Crystal; Space group; System; Functional; Remark; Result; experiment
rock-salt HfC; Fm-3m; -; r2SCAN; -; "λe-ph 0.190; conduction-electron mean free path at 300 K 24.57 nm"; -
caesium nickel bromide; P6_3/mmc; -; r2SCAN+rVV10; -; mean atomic volume 29.7 Å³ per atom; volume = 29.66 Å³/atom (100 K, diffraction)
HgSiSr; P6_3/mmc; -; r2SCAN; -; formation energy per atom -0.49 eV per atom; -
KZnP; P63/mmc; -; HSE06; -; computed Eg (direct) 1.69 eV; -
BaZnO2; P3121; -; PBE; -; mean atomic volume 17.3 Å³ per atom; volume = 16.84 Å³/atom (diffraction)
BaTiN2; P4/nmm; -; r2SCAN+rVV10; without LO-TO splitting; ω_max(Γ) 801 cm-1; -
Fe2MnSb2Ti; P-4m2; -; PBE; -; "density 7.54 g/cm^3; energy above the lowest-energy combination of other phases 25 meV atom⁻¹; cohesion energy 4.24 eV per atom; DOS(EF) 0.70 per eV per atom"; -
L12 GePt3; Pm-3m; wavelength: 800, thickness: 10; PBEsol; -; "smallest principal plasma frequency ħω_p 2.87 eV; principal plasma energy ratio ħω_p,mid/ħω_p,max 1; R at 800 nm 50 %; negative of the ratio of the real to the imaginary part of the permittivity at 800 nm 0.00; lightness in CIE L*a*b* colour space 85; CIELAB red–green component -7"; -
tetragonal bismuth(III) oxybromide; -; -; HSE06; -; "computed Eg (direct) 3.27 eV; computed band gap in the presence of spin-orbit coupling 2.67 eV"; smallest direct gap = 3.0 eV (293 K, optical absorption), band gap = 2.75 eV (indirect)
Au7In3Pt2; P4/mmm; -; r2SCAN; -; net spin moment 0.00 μ_B/atom; -
MgAu2S2; I-42d; -; HSE06; -; computed Eg 2.30 eV; -
cesium lead iodide dibromide; P4/mmm; -; r2SCAN+rVV10; -; "density 4.78 g/cm^3; energy above the lowest-energy combination of other phases 48 meV atom⁻¹; cohesion energy 3.00 eV per atom"; -
KNaTl2Cl6; R3; -; a fit to the RPA's screening (on r2SCAN's bands); -; range-separation parameter 1.22 Å⁻¹; -
FeCrF6; R-3; -; r2SCAN; -; computed Eg (direct) 1.60 eV; -
CsNiO4P; Pna2_1; -; r2SCAN+U; -; computed Eg (direct) 3.52 eV; -
AgCs2F6K double perovskite; -; -; PBE; -; "density 4.21 g/cm^3; energy above the lowest-energy combination of other phases -18 meV atom⁻¹; cohesion energy 3.33 eV per atom"; -
GaLiLuPt; F-43m; -; r2SCAN; -; mean atomic volume 16.8 Å³ per atom; -
CrO6OsSr2; R-3; transition: Curie; r2SCAN+rVV10 fit to orders, Monte Carlo; -; Curie temperature from energy mapping 634 K; Curie temperature = 725 K (roughly, by SQUID magnetometry, on a polycrystal)
CoF6NaRb2; Fm-3m; -; r2SCAN+rVV10; -; formation energy per atom -2.83 eV per atom; -
BeZnSeTe; R3m; -3% biaxial strain in the (0001) plane; PBEsol; -; ε⊥ (normal to the (0001) plane) 1.683 %; -
BeCl2; I-43d; -; r2SCAN; -; net spin moment 0.00 μ_B/atom; -
CTaV; P3m1; -; PBE; -; lowest optical-branch frequency at the BZ center (negative for an imaginary mode) 176.6 cm-1; -
MoSTe; F-43m; -; HSE06; -; computed Eg 0.00 eV; -
Al2IrPtY; I4mm; -; PBE; -; formation energy per atom -1.00 eV per atom; -